Calculated properties

When monoclinic SrCa6La [C2/m, No. 12] is calculated with r2SCAN, the bulk modulus B_0 is 17 GPa.

When trigonal Co5Ag3 [P3m1, No. 156] is calculated with PBEsol, the bulk modulus B_0 is 170 GPa.

We ran r²SCAN+rVV10 on monoclinic Mg3(PO4)2·8H2O [C2/c, No. 15] and found that its bulk modulus B_0 is 54 GPa.

Experimentally, YCu (Pm-3m) has a bulk modulus of 70.5 GPa (single crystal, from single-crystal elastic constants). We ran r2SCAN on B27 YCu and found that its bulk modulus B_0 is 72 GPa.

When monoclinic AgPtO2 [P2/m, No. 10] is calculated with r2SCAN, the bulk modulus B_0 is 141 GPa.

When tetragonal BaInAl [I4/mmm, No. 139] is calculated with vdW-DF3-opt2, the bulk modulus B_0 is 28 GPa.

When trigonal SrMgZnF6 [P312, No. 149] is calculated with PBEsol, the bulk modulus B_0 is 73 GPa.

We ran r2SCAN on trigonal Er2O2S [P-3m1, No. 164] and found that its bulk modulus B_0 is 137 GPa.

When tetragonal LuSc2WRu4 [I4/mmm, No. 139] is calculated with r2SCAN, the bulk modulus B_0 is 193 GPa.

We ran PBEsol on cubic V3CrRu4 [Im-3m, No. 229] and found that its bulk modulus B_0 is 267 GPa.

When tetragonal CuScOTe [P4/nmm, No. 129] is calculated with r2SCAN, the bulk modulus B_0 is 89 GPa.

We ran MACE-MPA-0 (machine-learned potential) on tetragonal FeIr4Al3 [P4/mmm, No. 123] and found that its bulk modulus B_0 is 261 GPa.